Computed values

[r²SCAN] PtBa4O6 (R-3c, rhombohedral): volume = 17.5 Å³ per atom [expt.: volume 17.26 Å³/atom (diffraction)]
[r²SCAN] CuRh2Ba (R3m, rhombohedral): volume = 22.6 Å³ per atom